Simulation summary

Formula, Space group, Case, Theory, Remark, Result, experiment
ZnBeS2, "Pna21, #33", conduction electrons, r²SCAN+SOC, -, S at carrier concentration 1e+18 cm⁻³ and T = 600 K -691 uV/K; S at carrier concentration 1e+19 cm⁻³ and T = 600 K -493 uV/K; S at carrier concentration 1e+20 cm⁻³ and T = 600 K -298 uV/K; S at carrier concentration 1e+21 cm⁻³ and T = 600 K -124 uV/K, -
InFeF6, "P-1, #2", "uniaxial ε_[11-20] = -1.5%, ε⊥ = 0", HSE06, -, magnetic moment 0.00 Bohr magnetons per atom, -
Nb5W2Mo5, "C2/m, #12", -, r²SCAN, -, R at λ = 450 nm 61 %; R at λ = 550 nm 58 %; R at λ = 633 nm 60 %; R at λ = 650 nm 61 %, -
Sr2IrO4, "I4/mmm, #139", -, PBEsol, -, magnetic moment 0.01 Bohr magnetons per atom, "Sr2IrO4 (I41/acd): saturation moment per atom 0.0071 μB (polycrystal, 5 K, weak ferromagnet, moment at 70 kOe, vibrating sample magnetometer)"
hcp Fe, "P63/mmc, #194", +2% [1-100] uniaxial strain, HSE06, -, cell volume per atom 9.7 A^3/atom, "unstrained Fe (Im-3m): volume 11.77 Å³/atom (300 K, diffraction)"
Sn3Si4, "C2/m, #12", -, PBEsol, -, N(E) within ~0.4 eV of EF 0.062 states/eV per atom, -
Mn3Ir7Al6, "P4mm, #99", -, r²SCAN, -, cell volume per atom 13.6 A^3/atom, -
RbNaHfF6, P-31c, -, r²SCAN shifted to the HSE06 gap, -, refractive index perpendicular to the c axis at 589 nm 1.39; refractive index for 589 nm light polarised parallel to the c-axis 1.38, -
gamma-CuMoO4, "P-1, #2", for T = 300 K, r²SCAN, -, phonon thermal conductivity in the a direction inside one 100 nm grain 2.8 W/(m K); grain-interior phonon thermal conductivity parallel to b at 100 nm grain size 1.5 W/(m K); c-axis κph within one 100 nm crystallite 1.8 W/(m K), -
RaGa2GeS6, "P1, #1", -, r²SCAN, -, cell volume per atom 24.2 A^3/atom, -
P-4m2 Ga2AsP(112) [zincblende (110)] on Cmcm CaSO4(001), -, -, r²SCAN+rVV10 with HSE06 band edges, -, valence band step from the substrate to the film 3.29 eV; conduction band step from the substrate to the film -3.17 eV, -
CuZnGa4, "Pmma, #51", -, r²SCAN, -, "signed spin polarisation of the current (majority +, minority −) 0.00 %; minimum plasma frequency over all directions 5.82 eV; highest Drude plasma frequency along any direction 8.20 eV; bulk resistivity times mean free path, ρ0λ 10.8 10⁻¹⁶ Ω m²; ρ × λ (best axis) 8.8 10⁻¹⁶ Ω m²; ρ0λ along the worst transport axis 14.6 10⁻¹⁶ Ω m²", -
TiMn3Co4, Im-3m, -, r²SCAN, -, bulk modulus 187 GPa, -
Bi2CuVO7, P-1, -, r²SCAN, -, hole effective mass at 10° from the a* axis 1.4 m_0; mh* at 7° from [01−1] 2.7 m_0; mh* at 10° from [011] 8.4 m_0, -
SrHfO3, "Cmcm, #63", -, r²SCAN shifted to the HSE06 gap, -, lowest photon energy with direct absorption coefficient α_dir ≥ 1 μm⁻¹ 5.84 eV; computed onset energy in excess of the band gap Eg 0.23 eV; lowest photon energy with direct absorption coefficient α_dir ≥ 10 μm⁻¹ 6.27 eV; direct contribution to the absorption coefficient at 589 nm 0.00 per μm; ideal PCE at 0.5 μm absorber thickness (direct transitions only) 0.0 %, -
Ba3CrNb2O9, "P-3m1, #164", -, HSE06, -, computed energy gap for one spin direction 4.01 eV, -
InAlS2, "C2, #5", -, r²SCAN, -, cell volume per atom 26.8 A^3/atom, -
Os2Si3, "Pbcn, #60", "As(Si) defect, 8d (0.13, 0.4, 0.4), at the defect's most favourable chemical potentials", r²SCAN with HSE06 band edges, -, formation energy with the Fermi level at midgap 0.55 eV, -
Ti3Pd5, "P4/mmm, #123", -, r²SCAN, -, N(E) within ~0.4 eV of EF 0.699 states/eV per atom, -
BaNiRhSb2, "I-4m2, #119", -, r²SCAN, -, absolute value of eQV_zz/h at the antimony nucleus 210 MHz; maximum antimony nuclear quadrupole resonance (NQR) frequency 62.6 MHz, -
Ag3SbS4, "Pmn21, #31", -, r²SCAN, -, formation energy relative to the convex hull 9 meV per atom; cohesion energy 3.05 eV atom⁻¹; density ρ 4.92 g/cm3; SOC-corrected formation energy -0.178 eV atom⁻¹, -
Sr5Sb2O2, "Ima2, #46", C(Sb) defect, "r²SCAN+rVV10, against HSE06's band edges", -, EC − ED 1.60 eV; defect acceptor level above the valence band edge 1.02 eV; deepest defect level measured from the nearest band edge 0.97 eV, -
R-3m Sb2Te3(0001) on P312 SrGeTeO6(11-22), -, -, r²SCAN+rVV10, -, interface separation energy 0.30 J/m²; shortest interatomic distance across the interface 3.04 Å; dipole potential step across the interface -0.51 eV, -
YZrGa4, "Immm, #71", -, r²SCAN, -, formation enthalpy -0.65 eV atom⁻¹, -
Ni3IrGe4, P21/m, -, r²SCAN, -, formation enthalpy -0.29 eV atom⁻¹, -
La3AgIn3Ge2, "P-62m, #189", -, r²SCAN, -, In 5s PDOS per atom integrated over occupied states 1.2; EF-referenced center of mass of the occupied In 5s partial DOS -5.61 eV; In 5p PDOS per atom integrated over occupied states 2.0; EF-referenced center of mass of the occupied In 5p partial DOS -2.76 eV; Ge 4s PDOS per atom integrated over occupied states 1.4; EF-referenced center of mass of the occupied Ge 4s partial DOS -8.38 eV, -
Zr4In2BN, P-3m1, -, r²SCAN, -, 4d-projected local density of states at the Fermi level per eV per zirconium atom 0.59; 5s-projected local density of states at the Fermi level per eV per indium atom 0.030; 5p-projected local density of states at the Fermi level per eV per indium atom 0.17; 2p-projected local density of states at the Fermi level per eV per boron atom 0.12; 2p-projected local density of states at the Fermi level per eV per nitrogen atom 0.029, -
Li3NbO4, I-43m, Er on Li's site, r²SCAN with HSE06 band edges, further charges may be stable, emission FWHM at 300 K for hole capture in charge state +1 0.72 eV, -
Sc6RuSe2, P-62m, -, PET-OMat-S (machine-learned potential), -, cell volume per atom 20.3 A^3/atom, -
AgNi2GaF8, "Cmmm, #65", "(010) surface, film thickness 10.1 Å", HSE06, -, largest on-site spin moment 1.802 Bohr magnetons, -
NiHf, "P31m, #157", -, MACE-MPA-0 (machine-learned potential), -, cell volume per atom 16.2 A^3/atom, -
PdS2/ZrSe2 van der Waals heterostructure, -, -, r²SCAN+rVV10 with HSE06 band edges, this method failed a lab check: barrier for holes, valence band step from the top layer to the bottom layer 0.256 eV, -